revTPSS run on TiMoAl₆ (space group C2/m) (remark: doubtful: it includes the strain energy of another functional's geometry) finished: heat of formation = -0.4 eV per atom
r²SCAN run on Sc₁.₇₉₂In₀.₂₀₈O₃ (space group Ia3̄), configurationally random alloy finished: heat of formation = -3.6 eV per atom
PET-MAD-S 1.6 (machine-learned potential) run on ScRhAu₂ (space group P4/mmm) finished: heat of formation = -0.7 eV per atom
r2SCAN+rVV10 run on C8H7NO4S (space group P-1) finished: heat of formation = -0.3 eV per atom
r²SCAN run on Sc₆Co₂Sn (space group Immm) finished: heat of formation = -0.3 eV per atom
r²SCAN run on TaFe₄B₂ (space group Cmmm) finished: heat of formation = -0.3 eV per atom
r2SCAN+rVV10 run on Rh2Se3 (space group Pbcn) finished: heat of formation = -0.5 eV per atom
r2SCAN+U run on Ruddlesden-Popper Sr₂FeO₄ finished: heat of formation = -2.5 eV per atom
r²SCAN run on Mg₈In₂Ga₃ (space group Cmmm) finished: heat of formation = -0.1 eV per atom
r2SCAN+U run on Rb₁₂AuU₅Br₃₆ (space group P1̄) finished: heat of formation = -1.7 eV per atom
BEEF-vdW run on Ti₂MoPd₃Ge₃ (space group Amm2) finished: heat of formation = -0.4 eV per atom
r²SCAN run on Pb16PdTi15O48 (space group I4mm) finished: heat of formation = -2.4 eV per atom
PBEsol run on CaZrP₂ (space group R3m) finished: heat of formation = -1.2 eV per atom
r²SCAN run on Na₂AgSb (space group Cmcm) finished: heat of formation = -0.5 eV per atom
r²SCAN run on Ca2Ir2Zn (space group C2/c) finished: heat of formation = -0.5 eV per atom
r²SCAN run on Fe₂CoBe₇Al₂ (space group R3̄m) finished: heat of formation = -0.2 eV per atom
r2SCAN+D3(BJ) run on TeSeO₄ (space group Pmc2₁) finished: heat of formation = -0.9 eV per atom
PBEsol run on AgCuBr₆ (space group R3̄) finished: heat of formation = -0.2 eV per atom
r2SCAN+rVV10 run on CaBi₃ (space group Cmcm) finished: heat of formation = -0.4 eV per atom
SevenNet-0 (machine-learned potential) run on ScAu₂NiB (space group P4/mmm) finished: heat of formation = -0.2 eV per atom
PBEsol run on Mg₇In (space group P6̄m2) finished: heat of formation = 0.0 eV per atom
r2SCAN+rVV10 run on K2NiF4-type Sr₂TiO₄ finished: heat of formation = -3.4 eV per atom [experiment: formation enthalpy = -2288 kJ/mol (298 K, Kubaschewski's thermochemical tables)]
r²SCAN run on ScOsO₄ (space group P2₁/c) finished: heat of formation = -2.3 eV per atom
r²SCAN run on CaNi2O4 (space group Cmcm) finished: heat of formation = -1.7 eV per atom
r²SCAN run on PbZn5Se6 (space group P3m1) finished: heat of formation = -0.7 eV per atom
LDA run on Hf3Co2In3 (space group P-62m) (remark: doubtful: it includes the strain energy of another functional's geometry) finished: heat of formation = -0.4 eV per atom
PBEsol run on TiIrAgGa (space group F-43m) finished: heat of formation = -0.4 eV per atom
LDA run on SrTaAsO₆ (space group P312) (remark: doubtful: it includes the strain energy of another functional's geometry) finished: heat of formation = -2.7 eV per atom
r²SCAN run on Hf₂BSb (space group P6₃/mmc) finished: heat of formation = -0.7 eV per atom
MS-B86bl run on In₂Ga₂AsSb₃ (space group P4mm) finished: heat of formation = 0.1 eV per atom
r²SCAN run on Ti₄Fe₂PdPtSb₄ (space group I4̄) finished: heat of formation = -0.6 eV per atom
HSE06 run on antifluorite Na₂O finished: heat of formation = -1.2 eV per atom [experiment: formation enthalpy = -99.4 kcal/mol, or -1.44 eV/atom (anti-fluorite, 298 K)]